DFT results

1. monoclinic Ca2Ti3O8 in #12, neutral Ca vacancy, Ca-rich limit: r2SCAN meta-GGA defect formation energy 10.3 eV
2. Ba2Pt4GaGe3 in P-4m2: r2SCAN meta-GGA average QTAIM charge of Ba 1.30 e, average QTAIM charge of Pt -1.00 e, average QTAIM charge of Ga 0.53 e, average QTAIM charge of Ge 0.29 e
3. ZnMo2O4 in Fd-3m, neutral Mo vacancy, Mo-rich: r2SCAN+U change in net magnetic moment 2 μ_B
4. orthorhombic BaZnAs2 in #63: HSE06 hybrid DFT calculated bandgap 0.0 eV
5. Ge3P4 in P-43m: r2SCAN meta-GGA ΔH_f 0.0 eV/atom
6. tetragonal Ti2WGa in #123: r2SCAN meta-GGA G-modulus 78.3 GPa, modulus of elasticity 202 GPa, transverse contraction ratio 0.29, mass density 9.18 g/cm^3, B 159 GPa, universal anisotropic index 0.11
7. orthorhombic C12H12ErNaO12 in #20: r2SCAN+rVV10 in-plane electron effective mass 2.4 m_0, m*_DOS (electrons) 3.1 m_0, effective density of states in the conduction band at 300 K 1.4e+20 cm⁻³, ΔE to next CB 0.51 eV, hole effective mass 3.0 m_0, hole effective mass parallel to the layers 2.0 m_0
8. cubic Pt7Pd in #225, at 6 GPa: HSE06 hybrid DFT average DOS within approximately ±0.2 eV of the Fermi level 0.965 states/eV per atom
9. cubic NiMnSb(111) contact to trigonal BaMg2P2(0001): r2SCAN+rVV10 with HSE06 band edges (remark: this method failed a lab check: a barrier's change between two metals on one substrate) n-type Schottky barrier height 0.58 eV, p-type Schottky barrier height 1.18 eV
10. monoclinic K2Tl2S3 in #12: r2SCAN+rVV10 mean atomic volume 32 A^3/atom
11. LiH in Fm-3m, on the r2SCAN structure: QSGW with the vertex calculated lowest direct bandgap 5.59 eV
12. 2H-WS2 in #194, +1.12% [11-20]/[0001] shear strain: rev-vdW-DF2 lowest optical phonon frequency at Γ (imaginary shown as negative) 22.44 cm⁻¹
13. Cu2(OH)3Cl in P21/m: r2SCAN+rVV10 hole effective mass along b 1.6 m_0, effective hole mass 9° away from the [101] direction 12 m_0, effective hole mass 8° away from the [10−1] direction 22 m_0
14. orthorhombic Ba2Pu2O7 in #74: r2SCAN+U energy above the convex hull 7 meV atom⁻¹, mass density 7.78 g/cm^3
15. CaMg2P2 in P-3m1, (01-11) surface: r2SCAN+rVV10 E_vac − E_VBM 4.0 eV
16. monoclinic AgCd2AlSe4 in #8, uniaxially strained by +1.5% along [100]: r2SCAN meta-GGA mean atomic volume 27 A^3/atom
17. orthorhombic NaGe2N3 in #36: r2SCAN meta-GGA energy above the convex hull 0.0 meV atom⁻¹, cohesive energy 4.21 eV/atom, mass density 4.78 g/cm^3
18. trigonal KGaHfCl6 in #163: r2SCAN+rVV10 shifted to the HSE06 gap static index of refraction (electronic only) 1.84, optical dielectric constant 3.39, refractive index n (λ = 589 nm) 1.89, long-wavelength refractive-index anisotropy 0.030, birefringence at a wavelength of 589 nm 0.032, Abbe number V_d 21
19. tetragonal ordered Sn0.25Ge0.25Si0.5 in #122, temperature: 300, mass of: Si, mass: 72.6: Boltzmann equation in the hybrid HSE06, with Si's mass set to 72.6 κ_C/(κ_P + κ_C) at T = 300 K (phonon BTE, HSE06, mass substitution on one element) 0.78 %, relative contribution of four-phonon processes to the scattering of heat-carrying modes at 300 K, from the HSE06 Boltzmann transport equation with the atomic mass of one element modified 6.2 %, phonon mean free path at 50% cumulative lattice thermal conductivity at 300 K (BTE, HSE06, one element's mass changed) 405.3 nm, lattice thermal conductivity along the a axis at 300 K from the Boltzmann transport equation using HSE06, with the mass of one element altered 35.68 W/m-K, κ_ph,b (300 K, HSE06 BTE, modified mass for one atomic species) 35.68 W/m-K, c-axis lattice thermal conductivity κ_l at T = 300 K from Boltzmann transport with the HSE06 hybrid functional and a modified mass for one element 32.55 W/m-K
20. rock salt YSe in #225: r2SCAN meta-GGA avg. on-site spring constant k of Y 84 N/m, avg. on-site spring constant k of Se 124 N/m
21. monoclinic Li5NiSi2O8 in #5: r2SCAN+U energy above the convex hull 65 meV atom⁻¹, mass density 2.80 g/cm^3
22. trigonal ordered In0.5Ga0.5P in #156: vdW-DF2 (remark: without LO-TO splitting) highest phonon wavenumber at q = 0 (without LO–TO splitting) 311 cm⁻¹ [measured: In0.5Ga0.5P (alloy, F-43m): highest zone-centre phonon = 372 cm⁻¹ (infrared transmission)]
23. Pd4Be7Si in R-3m: r2SCAN meta-GGA mass density 6.90 g/cm^3, cohesive energy 4.38 eV/atom, total density of states (TDOS) at E_F 0.245 per eV per atom
24. tetragonal BaMg2Ag4 in #139: DFT-LDA average DOS within approximately ±0.4 eV of the Fermi level 0.382 states/eV per atom